First-principles data

[r2SCAN] LaScSi2O7 (C2), nitrogen dopant on an oxygen site (N_{O}) (site 3 of 4), 14.3% N-doped (remark: doubtful): largest local spin magnetic moment μ_spin = 0.575 μB
[PBE+U] GdNb3O9 (C2/m): largest local spin magnetic moment μ_spin = 6.840 μB
[r2SCAN] Cu2CrOF4 (Cmcm): largest local spin magnetic moment μ_spin = 2.960 μB
[r2SCAN] rhombohedral chromium(III) chloride (R-3): largest local spin magnetic moment μ_spin = 2.776 μB [lab value: ordered moment = 2.86 μB (single crystal, for Cr, 5.5 K, single-crystal neutron diffraction)]